First-principles data

| Crystal | Symmetry | Method | Bulk modulus K [GPa] | measured |
|---|---|---|---|---|
| Cs3NpO2Cl4 | C2/c, No. 15 | r2SCAN+rVV10 | 19 | - |
| C7H13NO2S2 | P2_1, No. 4 | r2SCAN+rVV10 | 14 | - |
| titanium platinum carbide Ti3PtC | Imma, No. 74 | r²SCAN | 194 | - |
| MgNiGeO4 | Imma, No. 74 | r2SCAN+U | 177 | - |
| Y4GaSeS2 | P2/m, No. 10 | r²SCAN | 79 | - |
| vanadium oxide VO2 | I4_1/amd, No. 141 | r2SCAN+U | 171 | VO2 (monoclinic M1, P21/c): bulk modulus = 194 GPa (single crystal, 300 K, single-crystal XRD equation of state) |
| strontium hafnium iron oxide Sr2HfFeO6 | Fm-3m, No. 225 | PBEsol | 188 | - |
| TiRhZnIn intermetallic | F-43m, No. 216 | r²SCAN | 150 | - |